LaPd2Zn2 (space group I4/mmm) | r2SCAN | orbital-resolved DOS at EF for La 5d (eV⁻¹ per La atom) 0.77 | orbital-resolved DOS at EF for La 4f (eV⁻¹ per La atom) 0.097 | orbital-resolved DOS at EF for Pd 4d (eV⁻¹ per Pd atom) 0.17 | orbital-resolved DOS at EF for Zn 3d (eV⁻¹ per Zn atom) 0.007
Dy3CoAlS7 (space group P63), (10-10)-oriented surface, terminated by S over S and Dy, from the bulk band edges | r2SCAN (remark: 4f levels left out) | VBM depth below vacuum 5.7 eV
Fe3Ge (space group Pm-3m) | PBEsol+DMFT | maximum dynamically screened moment of a d shell in the paramagnetic state 1.759 Bohr magnetons | maximum equal-time d-shell moment 2.313 Bohr magnetons
Ti5AuSb3 (space group P63/mcm) | r2SCAN | shear modulus G 68.5 GPa | E 174 GPa | transverse contraction ratio 0.27 | crystallographic density Dx 8.07 g/cm3 | inverse volume compressibility 128 GPa | universal anisotropic index 0.16
Ca2Pt7GaAs3 (space group I-4m2) | r2SCAN | ħω_p 2.14 eV | root mean square (RMS) electron velocity on the Fermi surface 3.06 ×10⁵ m/s | interconnect figure of merit ρλ 36.8 ×10⁻¹⁶ Ω m² | lowest free-carrier plasma energy 1.13 eV | largest intraband plasma frequency 2.50 eV | resistivity–mean free path product along the best axis 26.9 ×10⁻¹⁶ Ω m²
Rb2LaF6 (space group P-62m) | r2SCAN | size of the La NMR quadrupolar coupling CQ 29.2 MHz | highest pure quadrupole resonance frequency of lanthanum 6.25 MHz
Y3Pd2Ge4 (space group C2/m) | r2SCAN | color coordinate L* 74 | color coordinate a* 1 | CIE 1976 b* coordinate 0.00 | C*ab 1
2H-silicon carbide (space group P63mc), silicon self-interstitial | r2SCAN with HSE06 band edges | transition level ε(4+/3+) measured from the VBM 0.14 eV | transition level ε(4+/3+) measured down from the CBM 3.02 eV | transition level ε(3+/2+) measured from the VBM 0.99 eV | transition level ε(3+/2+) measured down from the CBM 2.17 eV | transition level ε(2+/0) measured from the VBM 2.48 eV | transition level ε(2+/0) measured down from the CBM 0.69 eV
TaCoNi14 (space group Amm2) | r2SCAN | Ta 5d orbital occupancy per atom 4.2 | DOS-weighted average of E − EF over occupied Ta 5d states -3.78 eV | Co 3d orbital occupancy per atom 7.8 | DOS-weighted average of E − EF over occupied Co 3d states -2.65 eV | Ni 3d orbital occupancy per atom 8.8 | DOS-weighted average of E − EF over occupied Ni 3d states -2.29 eV
Cr3N2 (space group I4/mmm) | r2SCAN | Fermi-level density of states 0.10 per eV per atom
Y5BiSe4 (space group C2/m) | r2SCAN+rVV10 | Y 4d orbital occupancy per atom 2.2 | Bi 6s orbital occupancy per atom 1.5 | DOS-weighted average of E − EF over occupied Bi 6s states -11.66 eV | Bi 6p orbital occupancy per atom 3.9 | DOS-weighted average of E − EF over occupied Bi 6p states -2.95 eV | Se 4p orbital occupancy per atom 4.6
LaNi4Ga6 (space group P-6m2) | r2SCAN | interband imaginary permittivity ε″ at 3 eV 13 | interband imaginary permittivity ε″ at 5 eV 11
BaMg2Au2 (space group I4/mmm) | HSE12s | softest optical mode frequency at q = 0 (negative if unstable) 65.12 1/cm
C11H8Br3HgN3O (space group C2/m) | r2SCAN+rVV10 | mean atomic volume 13 Å³ per atom
BiMgS2Br (space group C2/m) | r2SCAN | average Bader volume per Bi atom 23.2 Å³ | average Bader volume per Mg atom 5.9 Å³ | average Bader volume per S atom 28.4 Å³ | average Bader volume per Br atom 34.6 Å³
VPd2 (space group Immm), +1% biaxial strain in the (010) plane | r2SCAN | mean atomic volume 14 Å³ per atom; vs observed: unstrained VPd2 (Immm): volume = 14.18 Å³/atom (diffraction)